Simulation summary

fluorite hafnium oxide / HSE / calculated minimum vertical gap between the valence and conduction bands 5.41 eV / calculated band gap with SOC 5.42 eV / calculated smallest direct gap including spin–orbit coupling (SOC) 5.42 eV; vs experimental value: HfO2 (monoclinic, P21/c): smallest direct gap 5.61 eV (powder, 300 K, diffuse reflectance), band gap 5.7 eV
Cd2Zn3S3Se2 (R3m) / GGA-PBEsol / average electron effective mass 0.11 m_0
hexagonal GaInO$_3$ (P6$_3$/mmc, hexagonal), -2.25% uniaxial strain along [11-20] / WC / calculated min. direct gap 1.833 eV; vs experimental value: unstrained GaInO3 (β-Ga2O3 type, C2/m): band gap 3.3 eV (approximate)
Zn$_6$Au$_6$Y (Immm, orthorhombic) / r²SCAN / maximum ρλ over the transport axes 18.2 ×10⁻¹⁶ Ω m²
PuLa$_3$K$_4$Te$_8$ (R$\bar{3}$m, rhombohedral) / r2SCAN+rVV10 / effective DOS N$_v$ (T = 300 K) 4.8e+19 per cm³ / separation of the two highest valence bands in the VBM spin channel 0.00 eV / energy distance to the opposite-spin VBM 0.40 eV
AgLa (Cmcm, orthorhombic) / r²SCAN / bare Drude plasma energy 3.34 eV / minimum unscreened ħω_p over polarizations 3.25 eV / first (lowest) plasmon energy 10.75 eV / plasmonic quality factor −ε$_1$/ε$_2$ at 633 nm 0.76 / solar absorptance α$_s$ (opaque) 38 % / light transmittance τ$_v$ of a 10 nm layer 40 %
CdHg6Te7 (R3m), on the lattice of MgHg6Te7 / GGA-PBEsol / lowest zone-center optical phonon frequency (negative if imaginary) 13.25 cm^-1
Ga$_2$Cu$_2$Ca$_3$ (Pbcm, orthorhombic) / r²SCAN / distance between the nearest copper and gallium atoms 2.52 angstrom / distance between the nearest calcium and copper atoms 2.96 angstrom / distance between the nearest calcium and gallium atoms 2.99 angstrom
GaZnIrCa (C2/m, monoclinic) / r²SCAN / plasma frequency ω$_p$ 3.56 eV / rms band velocity at the Fermi level 4.97 ×10⁵ m/s / resistivity–mean free path product (ρλ) 20.8 ×10⁻¹⁶ Ω m² / ω$_p$,min 2.31 eV / maximum Drude plasma frequency 4.31 eV / resistivity scaling figure of merit ρλ for the best axis 14.9 ×10⁻¹⁶ Ω m²
Zn$_3$RhBa$_2$ (Fmmm, orthorhombic) / r²SCAN / elastic modulus c$_{44}$ 13.4 GPa / elastic modulus c$_{55}$ 9.7 GPa / elastic modulus c$_{66}$ 13.3 GPa
VMg$_2$O$_3$ (P$\bar{3}$m1, trigonal), XPS V 2p signal, reference: vanadium, in space group 229 / r²SCAN / initial-state contribution to the core-level shift -0.88 eV
IrNi$_2$Sr (Pmmn, orthorhombic), Ir-193 Moessbauer spectrometry / r²SCAN / isomeric shift of iridium referred to Ir metal 1.75 mm/s
ZnZr$_2$Sb$_3$ (P$\bar{4}$m2, tetragonal) / r²SCAN / EFG V$_{zz}$ (Zr) 2.06 ×10²¹ V/m² / quadrupole asymmetry parameter for zirconium 0.00 / magnitude of the Zr quadrupole coupling constant 8.76 MHz / Zr NQR frequency ν$_{NQR}$ (highest line) 2.63 MHz / EFG V$_{zz}$ (Zn) -0.55 ×10²¹ V/m² / quadrupole asymmetry parameter for zinc 0.00
Zr2TaVGe2 (Immm) / MACE-MPA-0 (machine-learned potential) / Voigt–Reuss–Hill shear modulus 69.24 GPa / Young's modulus (Voigt–Reuss–Hill average) 178.6 GPa / Poisson's ratio (Voigt–Reuss–Hill average) 0.290 / longitudinal wave speed c$_L$ in a polycrystal 5.198 km/s / shear sound speed (polycrystalline) 2.828 km/s / Debye characteristic temperature from elastic data 359.1 K
kesterite-type CZTS, at 4 GPa / GGA-PBEsol (remark: doubtful: the gap is so narrow that the bands may be inverted) / average electron effective mass 0.07 m_0
Al$_2$PdNi$_3$Ti$_2$ (P$\bar{4}$m2, tetragonal) / r²SCAN / interband imaginary permittivity ε″ at 0.5 eV 41 / interband imaginary permittivity ε″ at 0.75 eV 42 / interband imaginary permittivity ε″ at 1 eV 26 / interband imaginary permittivity ε″ at 1.25 eV 14 / interband imaginary permittivity ε″ at 1.5 eV 13 / interband imaginary permittivity ε″ at 2 eV 16
MgSc2Te4 (C2/m) / r2SCAN+rVV10 / calculated energy band gap 0.67 eV
Ag$_4$PdLa$_5$ (P4/mmm, tetragonal) / r²SCAN / electronic density of states at the Fermi level N(E$_F$) 0.89 per eV per atom
HgBa$_2$S$_5$ (Pnma, orthorhombic) / r2SCAN-L / lattice parameter along the a axis 12.227 angstrom / lattice parameter b 8.708 angstrom / unit-cell edge length c 8.396 angstrom; vs experimental value: a = 12.19, b = 8.677, c = 8.371 Å (293 K, diffraction, on the paper's own axes)
IrRhCo$_6$ (P$\bar{6}$m2, hexagonal) / r²SCAN / plasma frequency ω$_p$ 5.16 eV / rms band velocity at the Fermi level 4.10 ×10⁵ m/s / resistivity–mean free path product (ρλ) 9.17 ×10⁻¹⁶ Ω m² / ω$_p$,min 5.06 eV / maximum Drude plasma frequency 5.36 eV / resistivity scaling figure of merit ρλ for the best axis 6.94 ×10⁻¹⁶ Ω m²
Sr$_6$P$_2$NCl$_3$ (C2/m, monoclinic) / HSE / calculated minimum vertical gap between the valence and conduction bands 2.38 eV / calculated band gap with SOC 2.31 eV
CaNiSe2 (Cmcm) / MS1 (remark: doubtful: it includes the strain energy of another functional's geometry) / ΔH$_f$ -0.98 eV/atom
BeCdS$_2$ (Pna2$_1$, orthorhombic), at 600 K / r²SCAN / κ$_{lat}$ (a axis) 3.0 W/(m·K) / phonon thermal conductivity along b 3.6 W/(m·K) / lattice thermal conductivity along [001] 3.3 W/(m·K)
Pd5GeSb (P63cm) / r2SCAN+rVV10 / net magnetic moment μ 0.00 Bohr magnetons per atom